DFT results

Crystal	Symmetry	Case	measured	Functional	Remark	Result
Hg<sub>5</sub>S<sub>4</sub>Te	P3m1	-	-	r2SCAN+rVV10	-	mass density 7.66 g/cm³; E<sub>hull</sub> (compound itself excluded from the hull) 63 meV per atom; cohesive energy 2.02 eV per atom; DOS at E<sub>F</sub> 0.05 per eV per atom
F<sub>12</sub>K<sub>2</sub>SrV<sub>3</sub>	C2/m	-	-	r2SCAN+U	-	energy above the convex hull 26 meV per atom; mass density 3.09 g/cm³
FeRhTi<sub>4</sub>	P4/mmm	-	-	r2SCAN meta-GGA	-	C<sub>11</sub> 239 GPa; C<sub>13</sub> 93.7 GPa; C<sub>33</sub> 243 GPa; C<sub>44</sub> 78.2 GPa; C<sub>66</sub> 65.8 GPa
Pm-3m Cu3Au(111) on P63/mmc Hf2S(0001)	-	-	-	r2SCAN+rVV10	-	work of separation 3.79 J m⁻²; shortest distance across the interface 2.62 Å; contact potential difference Φ(Cu<sub>3</sub>Au) − Φ(Hf<sub>2</sub>S) 0.59 eV
CGa<sub>4</sub>N<sub>3</sub>Zr<sub>8</sub>	P-3m1	-	-	r2SCAN meta-GGA	-	reflectivity at 450 nm 54 %; reflectivity at 550 nm 54 %; reflectivity at 633 nm 52 %; reflectivity at 650 nm 52 %
F	R-3m	at 6 GPa	-	DD-RSH-CAM	-	calculated VBM–CBM gap 11.94 eV
amorphous Si<sub>19.9</sub>Hf<sub>10.1</sub>Pb<sub>4.9</sub>O<sub>65</sub>	-	-	-	r2SCAN+rVV10	a learned potential made the glass; this method failed its lab check; its conductivities tend to be low	harmonic Allen-Feldman heat conductivity at 300 K 0.529 W/(m K); thermal diffusivity at 300 K 0.277 mm²/s
TiP2O6F2	P-3	sheet, 1 layer	-	SevenNet-l3i5+D3(BJ) (machine-learned potential)	-	energy of cleavage 0.28 J m⁻²
MgZnO2	P3m1	1 + 1 superlattice	-	optB86b-vdW	-	G<sub>VRH</sub> 43.13 GPa; modulus of elasticity (Hill average) 116.4 GPa; Poisson's ratio from the Hill-averaged bulk and shear moduli 0.349; aggregate compressional wave velocity V<sub>P</sub> 6.661 km s⁻¹; shear sound speed (polycrystalline) 3.205 km s⁻¹; Debye temperature from elastic wave velocities 468.1 K
MnNi<sub>4</sub>Pt	Cmmm	-1.5% uniaxial strain along [100]	-	HSE06 hybrid DFT	-	calculated VBM–CBM gap 0.00 eV
La6Mg3Zn	P21/m	-	-	r2SCAN meta-GGA	-	mean atomic volume 31.4 Å^3/atom
MnSi2	P6422	-	-	WC	-	net magnetic moment μ 0.33 μB per atom
4H-CSi	-	Al at the Si position neighboring Al at the Si position (Al<sub>Si</sub>–Al<sub>Si</sub>)	-	HSE06 hybrid DFT	-	E<sub>bind</sub> (positive means attraction) for Fermi energy at the valence band edge 0.12 eV; E<sub>bind</sub> (positive means attraction) for Fermi energy at mid-gap -0.49 eV; E<sub>bind</sub> (positive means attraction) for Fermi energy at the conduction band edge -0.49 eV; E<sub>bind</sub> (positive means attraction) for neutral defects 0.12 eV
Fm-3m Ag(111)/F-43m BeS(110) interface	-	-	-	r2SCAN+rVV10	-	shortest distance across the interface 2.62 Å; interface dipole barrier 0.0602 eV
V2SiO5	Fddd	-	-	r2SCAN+U	-	compression modulus 200 GPa
delafossite AlCuO<sub>2</sub>	R-3m	-1% uniaxial strain along [0001]	unstrained AlCuO2 (R-3m): volume = 10.04 Å³/atom (diffraction)	DFT (PBEsol)	-	mean atomic volume 9.9 Å^3/atom
Cu<sub>2</sub>In<sub>3</sub>NiScZr<sub>2</sub>	Amm2	-	-	r2SCAN meta-GGA	-	principal component of the electric field gradient at the scandium site -1.14 ×10²¹ V/m²; asymmetry parameter of the electric field gradient at Sc 0.46; absolute value of the nuclear quadrupole coupling constant of scandium 6.08 MHz; maximum scandium nuclear quadrupole resonance (NQR) frequency 1.27 MHz; principal component of the electric field gradient at the zirconium site 2.94 ×10²¹ V/m²; asymmetry parameter of the electric field gradient at Zr 0.23
BiNpO<sub>6</sub>Sr	P-31c	-	-	r2SCAN meta-GGA	-	non-SOC r2SCAN band gap 1.38 eV
Ag2GeSTe2	Cmc21	-	-	HSE06 hybrid DFT	-	mean atomic volume 28.1 Å^3/atom
Ga<sub>9</sub>Pt<sub>4</sub>Y<sub>11</sub>	Cmmm	-	-	r2SCAN meta-GGA	-	mean Y Bader volume 16.4 Å³; mean Pt Bader volume 26.9 Å³; mean Ga Bader volume 27.0 Å³
TaTiNb4Si4	P4/m	+0.5% biaxial strain in the (001) plane	-	r2SCAN meta-GGA	-	lowest optical phonon frequency at Γ (imaginary shown as negative) 107.0 1/cm
FeGeRh	P4/nmm	-	-	r2SCAN meta-GGA	-	minimum Rh–Ge interatomic distance 2.42 Å; first-neighbor distance r(Fe–Fe) 2.52 Å
α-quartz GeO<sub>2</sub>	-	Al<sub>i</sub> diffusion, 1+ charge state	-	r2SCAN meta-GGA	this method missed its lab check	migration barrier in all three dimensions 2.60 eV
I4/mmm ZrAl<sub>3</sub>(001)/P6<sub>3</sub>/mmc Ti(10-11) interface	-	-	-	r2SCAN+rVV10	-	work of separation 4.33 J m⁻²; shortest distance across the interface 2.69 Å; contact potential difference Φ(ZrAl<sub>3</sub>) − Φ(Ti) 0.154 eV
inverse spinel CuGa2O4	Imma	Al substituting for Ga (4-fold site), 1 in 8	CuGa2O4 (amorphous): optical gap = 3.59 eV (film, as-deposited by RF sputtering, not crystallized, Tauc plot)	LDA+U	-	calculated largest gap near E<sub>F</sub> 1.090 eV; calculated occupied-unoccupied gap 1.090 eV
MoSi2-type PdTi<sub>2</sub>	I4/mmm	-	-	r2SCAN meta-GGA	-	ω<sub>p</sub> 4.6 eV; rms electron speed at E<sub>F</sub> 0.48 ×10⁶ m/s; electron–phonon coupling-weighted log-average phonon energy ħω_log 16 meV; coupling-weighted RMS phonon energy 21 meV; λ⟨(ħω)²⟩ 130 meV²; phonon energy at 50% of the integrated e-ph coupling strength λ 13 meV
Ag<sub>2</sub>Rb<sub>2</sub>SSe	Amm2	-	-	r2SCAN+rVV10	-	mean atomic volume 33.3 Å^3/atom
Cu<sub>4</sub>NiRh<sub>2</sub>	I4/mmm	-	-	HSE06 hybrid DFT	doubtful: the cell isn't fully relaxed	lowest optical phonon frequency at Γ (imaginary shown as negative) -56.06 1/cm
AlGa<sub>2</sub>N<sub>5</sub>Tl<sub>2</sub>	R3m	-	-	r2SCAN meta-GGA	-	lowest optical phonon frequency at Γ (imaginary shown as negative) 38.70 1/cm
Pd<sub>3</sub>RhZn<sub>4</sub>	Pmmm	-	-	r2SCAN meta-GGA	-	C<sub>11</sub> 205 GPa; C<sub>12</sub> 150 GPa; C<sub>13</sub> 149 GPa; C<sub>22</sub> 270 GPa; C<sub>23</sub> 95.9 GPa; C<sub>33</sub> 266 GPa
Cu<sub>4</sub>InSc	F-43m	Ni at the Cu position (Ni<sub>Cu</sub>), 1 in 16	-	MACE-MPA-0 (machine-learned potential)	-	substitutional energy -0.26 eV
MgMn2Rh2P4	P21/m	-	-	r2SCAN+rVV10	-	ΔE<sub>f</sub> -0.64 eV per atom